r²SCAN+rVV10 gives C10H8Cl2N2S2Sn (C2/c) a mean Bader basin volume V_Bader of N of 13.6 Å3, a mean Bader basin volume V_Bader of H of 6.3 Å3, a mean Bader basin volume V_Bader of Sn of 13.3 Å3, a mean Bader basin volume V_Bader of C of 10.4 Å3, a mean Bader basin volume V_Bader of S of 30.3 Å3 and a mean Bader basin volume V_Bader of Cl of 33.0 Å3.
DFT-r2SCAN predicts that ScMoO₂ (P2₁/m, monoclinic) (spin polarization neglected) has a D_calc of 5.34 g cm⁻³, a cohesive energy (E_coh) of 6.44 eV atom⁻¹ and a N(EF) of 0.07 per eV per atom.
DFT-HSE06 predicts that Sc₂Os₃Co (R-3m, rhombohedral) has a V/N of 15.9 Å³ per atom.
DFT-HSE06 predicts that K₄AuI₂Cl (P-1, triclinic) has an a of 9.737 Å, a b of 9.757 Å, a length of lattice vector c of 9.773 Å, a D_calc of 3.249 g cm⁻³ and an average nearest-neighbor distance ⟨dNN⟩ of 3.383 Å.
DFT-r2SCAN gives Co3Ni2Rh2 (C2/m) a mean Bader basin volume V_Bader of Co of 10.5 Å3, a mean Bader basin volume V_Bader of Ni of 10.7 Å3 and a mean Bader basin volume V_Bader of Rh of 14.8 Å3.
DFT-r2SCAN gives Ti₂Cr₃Mn (R-3m, rhombohedral) a D(EF) of 0.43 per eV per atom.
r²SCAN+rVV10 gives K₂SiO₃ (potassium metasilicate) (P2₁/c, monoclinic) a theoretical E_gap of 4.50 eV.
r²SCAN+U gives Ba₄Bi₃FeO₁₂ (Im-3m, cubic) a theoretical band gap with SOC of 0.00 eV.
DFT-r2SCAN predicts that V₂MoAl (P4/mmm, tetragonal) has an unscreened Drude plasma energy of 2.74 eV, a lowest of the three principal unscreened plasma energies of 1.69 eV, a lowest bulk plasmon energy of 16.18 eV, a plasmonic quality factor −ε1/ε2 at 633 nm of 0.02, an opaque-surface solar absorptance α_sol of 39 % and a daylight transmission at 10 nm thickness of 15 %.
DFT-r2SCAN predicts that Ag₂GaAlS₄ (I-4, tetragonal) has an n-type DOS effective mass of 0.22 mₑ, a NC (300 K) of 2.6e+18 cm^-3, an energy offset of the second conduction band from the first of 1.09 eV, a hole mass of 1.7 mₑ, a m*_DOS,h of 2.6 mₑ and an effective DOS Nv (T = 300 K) of 1.1e+20 cm^-3.
r²SCAN+U shifted to the HSE06 gap gives Pb₂V₃O₉ (P1, triclinic) a direct absorption edge (α = 1 μm⁻¹) of 3.70 eV, a theoretical optical absorption onset relative to Eg of 0.68 eV, a direct absorption edge (α = 10 μm⁻¹) of 4.86 eV, a direct optical absorption coefficient α at λ = 589 nm of 0.00 per μm and an ideal solar conversion efficiency of a 0.5 micron thick PV cell without phonon-assisted absorption of 1.4 %.
r²SCAN+rVV10 gives Rb₃Pt₄Tl₄ (I-43m, cubic) an elastic shear modulus of 23 GPa and a Young's modulus E of 61 GPa.
HSE06 + spin-orbit coupling predicts that positive charge carriers (holes) in SbF₅ (antimony pentafluoride) (C2/c, monoclinic) (remark: The holes are so heavy that they may hop rather than move in bands, which the calculation assumes) has a thermopower at 300 K for a doping level of 1e+18 cm⁻³ of 830 μV/K, a thermopower at 300 K for a doping level of 1e+19 cm⁻³ of 631 μV/K, a thermopower at 300 K for a doping level of 1e+20 cm⁻³ of 433 μV/K and a thermopower at 300 K for a doping level of 1e+21 cm⁻³ of 234 μV/K.
DFT-r2SCAN gives Rh₂(SeO₃)₃ (P6₃/m, hexagonal) (T/K = 600) a Λ_median of heat-carrying phonons of 33 nm, a thermal-conductivity-weighted median phonon group velocity of 2.4 km s⁻¹ and a median relaxation time of heat-carrying phonons of 13 ps.
r²SCAN+rVV10 predicts that ScTeS (Cmcm, orthorhombic) has an electric field gradient Vzz at Sc of -0.76 ×10²¹ V/m², an asymmetry parameter η of the Sc EFG tensor of 0.20, an absolute value of eQV_zz/h at the scandium nucleus of 4.05 MHz, a highest-frequency Sc NQR line of 0.863 MHz, an electric field gradient Vzz at Te of 63.1 ×10²¹ V/m² and an asymmetry parameter η of the Te EFG tensor of 0.38.
DFT-PBEsol gives Heusler TaCo₂Al an average DOS within approximately ±0.2 eV of the Fermi level of 0.472 states/eV per atom, an average band velocity magnitude at EF of 2.834 10⁵ m/s, an electron spin polarization in an energy window around EF of 10.21 % and a maximum local spin moment of 0.962 μB. In the lab, TaCo2Al (Fm-3m) shows an ordered moment of 0.75 μB (for Co).
DFT-r2SCAN gives AgHg₃F₇ (C2/m, monoclinic) an E(VB) − E(VB−1) of 0.32 eV.
DFT-r2SCAN predicts that Zr₂NbC₂ (C2/m, monoclinic) has an incompressibility of 183 GPa.
r²SCAN+rVV10 gives Fddd TiSi2(001) on I-42d ZnSiAs2(110) a shortest distance across the interface of 2.40 Å and a dipole potential step across the interface of -0.85 eV.
r²SCAN+D3(BJ) gives a (101)-oriented surface of Ca₅PdAg₄ (P4/mmm, tetragonal) (7.1 Å thin film) a WF of 3.24 eV.
PBE0 predicts that the Ca_{Hf}–Ba_{Hf} pair in monoclinic hafnium oxide (remark: the host may rearrange around Ba_Hf–Ca_Hf(-2)) has a metastable E(-2/-3) - E_VBM of 2.75 eV.
DFT-HSE06 predicts that the V_{O}⁰ defect in wadeite (K₂ZrSi₃O₉) has a vacancy-induced change in total magnetic moment of 0.00 μB.
r²SCAN+rVV10 gives K₂NiTiS₄ (C2/c, monoclinic) an antiferromagnetic transition temperature of 12 K, a mean-field critical temperature of 28 K and a Weiss temperature θW of -25 K.
r²SCAN+rVV10 predicts that KVOBr₄ (C2, monoclinic) has an E above hull of 15 meV/atom, a cohesive energy (E_coh) of 3.59 eV atom⁻¹ and a D_calc of 3.91 g cm⁻³.
DFT-r2SCAN gives Hf₂Fe₂Ir₂ZnAl (P-4m2, tetragonal) a net spin moment of 0.00 μB/atom.
r²SCAN+rVV10 gives Rb₂BeGeBr₆ (R3, rhombohedral) a mean Bader basin volume V_Bader of Rb of 31.6 Å3, a mean Bader basin volume V_Bader of Be of 2.5 Å3, a mean Bader basin volume V_Bader of Ge of 19.1 Å3 and a mean Bader basin volume V_Bader of Br of 41.5 Å3.
DFT-r2SCAN gives La₃YCu₄ (P4/mmm, tetragonal) (remark: metallic, and in good metals electrons carry most of the heat) a ratio of bulk modulus to shear modulus of 2.53, a longitudinal elastic wave velocity (vl) of 3.70 km s⁻¹, a transverse wave speed cT of 1.88 km s⁻¹, a Debye-averaged speed of sound of 2.11 km s⁻¹, a Debye temperature of 220 K and a minimum lattice thermal conductivity κ_min of 0.51 W/m·K.
r²SCAN + spin-orbit coupling gives Au2O(SeO3)2 (Pba2) (remark: The undoped crystal's own electrons and holes change the coefficient by 10 μV/K or more up to 10¹⁸ per cm³ at 900 K, and the second set's often at heavier doping and lower temperature too. Those values hang on the gap, and on giving electrons and holes the same relaxation time. r2SCAN usually makes a gap too narrow. HSE06 gives these bands a gap of 3.03 eV; The holes are so heavy that they may hop rather than move in bands, which the calculation assumes) a Seebeck coefficient S of the undoped material at 900 K of -973 μV/K.
PBEsol+DMFT gives RhMnNi₂Se₈ (C2/m, monoclinic) (remark: not the ground state) a maximum PM-phase persistent d-shell moment of 3.150 μB and a max. instantaneous d moment of 3.393 μB.
r²SCAN+rVV10 gives TlInGaBr₃ (P2₁/m, monoclinic) an E above hull of 78 meV/atom, a cohesive energy (E_coh) of 2.80 eV atom⁻¹, a D_calc of 5.56 g cm⁻³ and a formation enthalpy with spin-orbit coupling of -0.687 eV atom⁻¹.
r²SCAN+U gives CaNi₇O₁₂ (Im-3, cubic) (remark: has imaginary modes; without LO-TO splitting) a highest Γ-point phonon frequency of 660 1/cm.
r²SCAN+rVV10 gives nitromagnesite (Mg(NO₃)₂·6H₂O) an effective mass of holes at 2° to the bc-plane normal of 16 mₑ and a hole effective mass along the b axis of 29 mₑ.